DFT results

CrSnVO6 in P42nm by r2SCAN+U → bandgap pressure coefficient αP -9.4 meV/GPa, calculated derivative of the band gap with respect to ln V 2.03 eV, calculated hydrostatic deformation potential of the lowest direct gap (dE/d ln V) 2.03 eV, logarithmic derivative of the magnetic moment with respect to volume 0.28, incompressibility K 217 GPa
BiCrTeO₆ in P-31c by r2SCAN+U → bandgap pressure coefficient αP 13.5 meV/GPa, calculated derivative of the band gap with respect to ln V -1.98 eV, calculated hydrostatic deformation potential of the lowest direct gap (dE/d ln V) -2.12 eV, logarithmic derivative of the magnetic moment with respect to volume 0.12, incompressibility K 147 GPa
Rb₇Au₅O₂ in Immm by r²SCAN → bandgap pressure coefficient αP -10.9 meV/GPa, calculated derivative of the band gap with respect to ln V 0.20 eV, calculated hydrostatic deformation potential of the lowest direct gap (dE/d ln V) 0.09 eV, incompressibility K 18.1 GPa
C₂₆H₁₄Cl₂N₂O₄ in P-1 by r2SCAN+rVV10 → bandgap pressure coefficient αP 19.3 meV/GPa, calculated derivative of the band gap with respect to ln V -0.24 eV, calculated hydrostatic deformation potential of the lowest direct gap (dE/d ln V) -0.63 eV, incompressibility K 12.6 GPa
Tl₃BrCl₂ in Immm by r2SCAN+rVV10 → bandgap pressure coefficient αP -168 meV/GPa, calculated derivative of the band gap with respect to ln V 3.98 eV, calculated hydrostatic deformation potential of the lowest direct gap (dE/d ln V) 3.96 eV, incompressibility K 23.7 GPa
CaBiGa2O6 in R3 by r²SCAN → bandgap pressure coefficient αP -1.2 meV/GPa, calculated derivative of the band gap with respect to ln V 0.17 eV, calculated hydrostatic deformation potential of the lowest direct gap (dE/d ln V) -0.02 eV, logarithmic derivative of the magnetic moment with respect to volume 0.58, incompressibility K 142 GPa
BaAl(BO₃)F₂ (BABF) in P-62c by r²SCAN → bandgap pressure coefficient αP 111 meV/GPa, calculated derivative of the band gap with respect to ln V -8.26 eV, calculated hydrostatic deformation potential of the lowest direct gap (dE/d ln V) -7.39 eV, incompressibility K 74.5 GPa
Sr₂PtZrO₆ in Fm-3m by r²SCAN → bandgap pressure coefficient αP 26.8 meV/GPa, calculated derivative of the band gap with respect to ln V -4.84 eV, calculated hydrostatic deformation potential of the lowest direct gap (dE/d ln V) -4.85 eV, incompressibility K 181 GPa
ordered inverse spinel magnesium orthostannate in P4₁22 by r²SCAN → bandgap pressure coefficient αP 40.1 meV/GPa, calculated derivative of the band gap with respect to ln V -5.90 eV, calculated hydrostatic deformation potential of the lowest direct gap (dE/d ln V) -6.33 eV, incompressibility K 147 GPa
Ag₂C₂O₅ in P1 by r²SCAN → bandgap pressure coefficient αP 20.6 meV/GPa, calculated derivative of the band gap with respect to ln V -0.68 eV, calculated hydrostatic deformation potential of the lowest direct gap (dE/d ln V) -0.69 eV, incompressibility K 32.9 GPa
HgWO₄ (mercury tungstate) in C2/c by r²SCAN → bandgap pressure coefficient αP -38.2 meV/GPa, calculated derivative of the band gap with respect to ln V 2.41 eV, calculated hydrostatic deformation potential of the lowest direct gap (dE/d ln V) 1.76 eV, incompressibility K 63.1 GPa; vs experiment: bulk modulus = 72.7 GPa (powder, high-pressure X-ray diffraction to 16 GPa)
Sr₇NbSi₂N₉ in P2₁/m by r²SCAN → bandgap pressure coefficient αP -4.0 meV/GPa, calculated derivative of the band gap with respect to ln V 0.37 eV, calculated hydrostatic deformation potential of the lowest direct gap (dE/d ln V) 0.37 eV, incompressibility K 91.4 GPa
C₁₃H₁₁NO₅ in P-1 by r2SCAN+rVV10 → bandgap pressure coefficient αP -191 meV/GPa, calculated derivative of the band gap with respect to ln V 2.46 eV, calculated hydrostatic deformation potential of the lowest direct gap (dE/d ln V) 2.66 eV, incompressibility K 12.9 GPa
Sr(BF₄)F in C2/c by r²SCAN → bandgap pressure coefficient αP 67.4 meV/GPa, calculated derivative of the band gap with respect to ln V -0.18 eV, calculated hydrostatic deformation potential of the lowest direct gap (dE/d ln V) -0.18 eV, incompressibility K 2.7 GPa
ReP₄ (rhenium tetraphosphide) in Pbca by r²SCAN → bandgap pressure coefficient αP 8.2 meV/GPa, calculated derivative of the band gap with respect to ln V -1.35 eV, calculated hydrostatic deformation potential of the lowest direct gap (dE/d ln V) -1.71 eV, incompressibility K 164 GPa
NaFeF₄ (sodium tetrafluoroferrate) in P2₁/c by r2SCAN+U → bandgap pressure coefficient αP -11.4 meV/GPa, calculated derivative of the band gap with respect to ln V 0.45 eV, calculated hydrostatic deformation potential of the lowest direct gap (dE/d ln V) 0.52 eV, logarithmic derivative of the magnetic moment with respect to volume -0.03, incompressibility K 39.4 GPa
C₂₄H₃₈Cu₄I₆N₄O₄ in P-1 by r2SCAN+rVV10 → bandgap pressure coefficient αP 95.2 meV/GPa, calculated derivative of the band gap with respect to ln V -1.20 eV, calculated hydrostatic deformation potential of the lowest direct gap (dE/d ln V) -1.20 eV, incompressibility K 12.6 GPa
Ba2LaFe3O9 in P-3m1 by r2SCAN+U → bandgap pressure coefficient αP 4.0 meV/GPa, calculated derivative of the band gap with respect to ln V -0.66 eV, calculated hydrostatic deformation potential of the lowest direct gap (dE/d ln V) -0.40 eV, logarithmic derivative of the magnetic moment with respect to volume 0.21, incompressibility K 163 GPa
LuMoO₄Br in P-1 by r²SCAN → bandgap pressure coefficient αP -10.9 meV/GPa, calculated derivative of the band gap with respect to ln V 0.67 eV, calculated hydrostatic deformation potential of the lowest direct gap (dE/d ln V) 0.75 eV, incompressibility K 61.8 GPa
Ag₂Mn₂GeS₆ in C2/m by r²SCAN → bandgap pressure coefficient αP -139 meV/GPa, calculated derivative of the band gap with respect to ln V 4.50 eV, calculated hydrostatic deformation potential of the lowest direct gap (dE/d ln V) 4.65 eV, logarithmic derivative of the magnetic moment with respect to volume 0.05, incompressibility K 32.4 GPa
CuZnF₄ in Cmmm by r²SCAN → bandgap pressure coefficient αP -0.7 meV/GPa, calculated derivative of the band gap with respect to ln V 0.08 eV, calculated hydrostatic deformation potential of the lowest direct gap (dE/d ln V) 0.07 eV, logarithmic derivative of the magnetic moment with respect to volume 0.02, incompressibility K 123 GPa
Ca3SiO5 in P63mc by r²SCAN → bandgap pressure coefficient αP -17.1 meV/GPa, calculated derivative of the band gap with respect to ln V 1.75 eV, calculated hydrostatic deformation potential of the lowest direct gap (dE/d ln V) 1.68 eV, incompressibility K 102 GPa
K₂TcI₆ (potassium hexaiodotechnetate(IV)) in P2₁/c by r2SCAN+rVV10 → bandgap pressure coefficient αP -84.8 meV/GPa, calculated derivative of the band gap with respect to ln V 1.22 eV, calculated hydrostatic deformation potential of the lowest direct gap (dE/d ln V) 1.01 eV, logarithmic derivative of the magnetic moment with respect to volume 0.16, incompressibility K 14.4 GPa
C8H22CeCl3O3 in P-1 by r2SCAN+rVV10 → bandgap pressure coefficient αP -15.7 meV/GPa, calculated derivative of the band gap with respect to ln V 0.17 eV, calculated hydrostatic deformation potential of the lowest direct gap (dE/d ln V) 0.15 eV, incompressibility K 10.7 GPa